{"compound": "theta-TaN", "space_group": "P-6m2", "system": "+1.6% uniaxial strain along [1-100]", "method": "DFT (PBEsol)", "N(E) within ~0.2 eV of E_F [states/eV per atom]": 0.032, "strain energy per atom [meV per atom]": 4.870, "uniaxial stress σ (positive in tension) [GPa]": 9.174}
{"compound": "NaTcO5P", "space_group": "Pnma, #62", "method": "r2SCAN meta-GGA", "crystal density [g/cm³]": 4.08, "energy relative to competing phases [meV per atom]": 44, "crystal binding energy relative to isolated atoms [eV/atom]": 5.22}
{"compound": "Li2ZrCl6", "space_group": "P-31m", "method": "r²SCAN+rVV10", "crystal density [g/cm³]": 2.75, "energy relative to competing phases [meV per atom]": 22, "crystal binding energy relative to isolated atoms [eV/atom]": 4.05, "lab value": "Li2ZrCl6 (phase not stated): density 2.5 g/cm³ (298 K)"}
{"compound": "NiWTa", "space_group": "P4/nmm, #129", "method": "DFT (PBE)", "enthalpy of formation [eV/atom]": -0.20}
{"compound": "epsilon-gallium selenide", "method": "r2SCAN meta-GGA", "enthalpy of formation [eV/atom]": -0.69, "lab value": "formation enthalpy -159 kJ/mol (298 K)"}
{"compound": "Mn2Se2S", "space_group": "R-3m", "method": "r2SCAN meta-GGA", "site magnetic moment (max.) [μB]": 3.91, "volume magnetization μ_0M [T]": 0.91, "magnitude of the spin polarisation P at the Fermi energy [%]": 100, "magnetic energy difference ΔE = E_other − E_FM (lowest-energy other order) [meV per magnetic atom]": 10}
{"compound": "K2BaOsO6", "space_group": "P21/c", "method": "DFT (PBE)", "V/N [Å³ per atom]": 17.2}
{"compound": "PtCu3", "space_group": "Pm-3m", "method": "DFT (PBE)", "crystal density [g/cm³]": 12.37, "energy relative to competing phases [meV per atom]": -26, "crystal binding energy relative to isolated atoms [eV/atom]": 4.16, "N(E_F) [per eV per atom]": 0.44}